Si substituting for O (site 3 of 4) in CaGe2O5 in Pbam (1 in 20) was studied in r2SCAN+D3(BJ), where its calculated largest energy gap near the Fermi level equals 1.927 eV and its calculated HOMO-LUMO gap equals 1.927 eV.

Ca substituting for Mg (Ca$_{Mg}$) in lithium magnesium chloride Li$_{2}$MgCl$_{4}$ in Cmmm, #65 (sublattice concentration 1/4) was studied in HSE06, where its calculated largest energy gap near the Fermi level equals 7.303 eV and its calculated HOMO-LUMO gap equals 7.303 eV.

The neutral Ar interstitial (Ar$_{i}$) in silver thallium tin fluoride AgTlSnF$_{6}$ in P312, #149 (27-atom simulation cell) was studied in r2SCANh, where its calculated largest energy gap near the Fermi level equals 4.172 eV and its calculated HOMO-LUMO gap equals 4.172 eV.

Within GW (G₀W₀@HSE06), Mn substituting for Fe in KFeO2 in I-42d (1 in 8) is found to have a calculated largest energy gap near the Fermi level of 4.500 eV and a calculated HOMO-LUMO gap of 4.500 eV.

A neutral vacant Sn site (Va$_{Sn}$) in a sheet of tin hafnium fluoride Sn$_{2}$HfF$_{8}$ (33-atom simulation cell) was studied in HSE06, where its calculated largest energy gap near the Fermi level equals 5.562 eV and its calculated HOMO-LUMO gap equals 5.562 eV.

Within r2SCAN, N substituting for O (next to 3 Mg and 1 Zn) in MgZnO2 in Pmc21 (1 in 16) is found to have a calculated largest energy gap near the Fermi level of 0.932 eV and a calculated HOMO-LUMO gap of 0.696 eV. Measurements on Mg0.5Zn0.5O (alloy) find a band gap of 4.5 eV (film).

Within DD-RSH-CAM, wurtzite-derived Zn$_{2}$PN$_{3}$ is found to have a calculated largest energy gap near the Fermi level of 4.877 eV and a calculated HOMO-LUMO gap of 4.877 eV. Experiment gives Zn2PN3 (Cmc21) a band gap of 3.7 eV (powder, diffuse reflectance).

CsB3H8 in Cmcm was studied in DD-RSH-CAM, where its calculated largest energy gap near the Fermi level equals 9.042 eV and its calculated HOMO-LUMO gap equals 9.042 eV.

Within r2SCAN, a neutral vacant Na site (Va$_{Na}$) in CsNa$_{2}$Bi intermetallic in Pmmn, #59 (32-atom simulation cell) is found to have a calculated largest energy gap near the Fermi level of 0.444 eV and a calculated HOMO-LUMO gap of 0.000 eV.

the zinc oxide ZnO in P3m1, #156 was studied in revTPSS, where its calculated largest energy gap near the Fermi level equals 0.649 eV and its calculated HOMO-LUMO gap equals 0.649 eV. In the lab, ZnO (adamantine, P63mc) shows a band gap of 3.3 eV (300 K).

the lead tin selenide Pb$_{4}$SnSe$_{5}$ in R$\bar{3}$m, #166 was studied in r2SCAN, where its calculated largest energy gap near the Fermi level equals 0.415 eV and its calculated HOMO-LUMO gap equals 0.415 eV.

Within HSE06, F substituting for O in LiFeC2O6 in R-3 (1 in 24) (remark: not the ground state) is found to have a calculated largest energy gap near the Fermi level of 1.683 eV, a calculated HOMO-LUMO gap of 0.414 eV, a net spin magnetic moment per cell of 19 μB and a maximum site-projected spin moment of 4.230 μB.